Simulation summary

Crystal & Symmetry & Case & Theory & Remark & Result & experiment \\
\hline
ZnNi2Nb2 & #127 & - & r2SCAN & - & ε_2^inter(0.5 eV) 51; ε_2^inter(0.75 eV) 42; ε_2^inter(1 eV) 41; ε_2^inter(1.25 eV) 36; ε_2^inter(1.5 eV) 33; ε_2^inter(2 eV) 32 & - \\
Na3ScNp2S6 & C2/m & - & r2SCAN & - & electron density-of-states effective mass 0.68 m₀; effective density of states in the conduction band at 300 K 1.4e+19 per cm³; energy difference from the first conduction band to the next with the same spin 0.40 eV; energy distance to the bottom of the conduction band of opposite spin 0.34 eV; m_h 1.2 m₀; m_dh* 1.7 m₀ & - \\
GdPmO2I2 & #99 & - & r²SCAN+rVV10 & - & electron m* (∥ c) 39 m₀ & - \\
AgAuNi2 & #225 & - & BEEF-vdW & - & magnetic moment per atom 0.12 μB per atom & - \\
trigonal AgScSe2(10-10)/trigonal La2O3(0001) heterostructure, lattice match 2 & - & - & r²SCAN+rVV10 with HSE06 band edges & - & VBO (film relative to the substrate) 2.24 eV; CBO (film relative to the substrate) -1.68 eV & - \\
BiTeSe3 & #11 & mobile electrons & r²SCAN + spin-orbit coupling & The undoped crystal's own electrons and holes change the coefficient by 10 μV/K or more up to 10²¹ per cm³ at 300 K, up to 10²¹ at 600 K and up to 10²¹ at 900 K, and the second set's often at heavier doping and lower temperature too. Those values hang on the overlap, and on giving electrons and holes the same relaxation time. r2SCAN can close a real gap. HSE06 gives these bands no gap & peak relaxation-time-normalized power factor at 300 K 0.20 ×10¹⁰ W/(m K² s); peak relaxation-time-normalized power factor at 600 K 0.17 ×10¹⁰ W/(m K² s); peak relaxation-time-normalized power factor at 900 K 0.18 ×10¹⁰ W/(m K² s) & - \\
CuAlGeSe4 & I-4 & - & strained cells' levels (r²SCAN, without spin-orbit coupling) & - & DP constant for holes 1.3 eV & - \\
chalcopyrite silver gallium telluride & - & at 1 GPa & HSE06 & - & theoretical E_g (direct) 1.263 eV & AgGaTe2 (chalcopyrite, I-42d) at ambient pressure: band gap 1.32 eV (300 K) \\
Sr3CaO4 & Cmmm & V on Ca's site & r²SCAN with HSE06 band edges & - & 0–0 transition energy for hole capture starting from charge state +1 2.51 eV; lattice relaxation energy for hole capture by the +1 charge state 1.24 eV; mean phonon energy of the q → q + 1 hole-capture transition with q = +1 54 meV; Huang–Rhys factor (lower bound) for hole capture in the +1 charge state 22.9; vertical emission energy for radiative hole capture by the +1 state 1.27 eV & - \\
body-centered cubic Mo(100) covered by cubic TmAu(100) & - & - & r²SCAN+rVV10 & - & interfacial work of separation 3.45 J/m2; minimum interfacial distance 2.85 Å; ΔΦ (film relative to the substrate) -0.28 eV & - \\
Tl3AsS4 fangite & - & - & revPBE & it relaxed far from the starting structure & length of lattice vector a 9.904 Å; unit cell dimension b 11.956 Å; c 9.595 Å & a = 8.894, b = 10.855, c = 9.079 Å (diffraction, on the paper's own axes) \\
ZnHgMg4O6 & #12 & - & SevenNet-0+D3(BJ) (machine-learned potential) & - & wavenumber of the lowest-lying optical phonon at the Brillouin zone centre (negative if imaginary) 11.24 cm^-1 & - \\